Calculated properties

With r²SCAN+rVV10, we obtain for ordered W0.5Mo0.5SeS (space group P-3m1) a volume of 19.3 Å³/atom. Calculations on TaMo3 (space group Cmcm) with DFT (r2SCAN) yield a volume of 16.1 Å³/atom. Calculations on Ca2In2As2Te (space group P63/mmc) with r²SCAN+rVV10 yield a volume of 27.9 Å³/atom. Calculations on W4Cr9 (space group R-3m) (biaxial ε∥ = -1.6%, (0001) plane) with DFT (PBEsol) yield a volume of 12.5 Å³/atom. Calculations on ZrGe2 (zirconium digermanide) (space group Fddd) with hybrid DFT (HSE06) yield a volume of 17.9 Å³/atom. As measured, ZrGe2 (Cmcm) has a volume of 17.78 Å³/atom (diffraction). Calculations on Ta4BS5 (space group C2/m) with DFT (r2SCAN) yield a volume of 17.6 Å³/atom. With DFT (r2SCAN), we obtain for fcc cobalt (nonmagnetic calculation) a volume of 9.9 Å³/atom. In the lab, Co (Fm-3m) shows a volume of 11.17 Å³/atom (diffraction). With r²SCAN+rVV10, we obtain for K2H2Po (space group C2/c) a volume of 28.5 Å³/atom. With SevenNet-0 (machine-learned potential), we obtain for ZrMn6GaPb5 (space group P-6m2) (remark: not the ground state) a volume of 18.8 Å³/atom. Calculations on Na2LiSb (space group Fm-3m) with DFT (PBEsol) yield a volume of 24.1 Å³/atom. With hybrid DFT (HSE06), we obtain for YSb (space group P4/mmm) (remark: doubtful: it relaxed to a cell whose proportions differ from the given one's by over 8%) a volume of 26.6 Å³/atom. Experimentally, YSb (Fm-3m) has a volume of 29.28 Å³/atom (diffraction). Calculations on Sc6Ge2N (space group Fm-3m) with DFT (r2SCAN) yield a volume of 18.5 Å³/atom. Calculations on TiTaSi (space group P4/nmm) with optB88-vdW yield a volume of 16.7 Å³/atom. With DFT (r2SCAN), we obtain for BaMg4Zn4 (space group P42/nmc) a volume of 22.9 Å³/atom. With DFT (r2SCAN), we obtain for ThCo4B (space group P6/mmm) a volume of 12.7 Å³/atom. With hybrid DFT (HSE06), we obtain for ordered Ir2Si0.5Ge0.5 (space group Pmn21) a volume of 13.7 Å³/atom.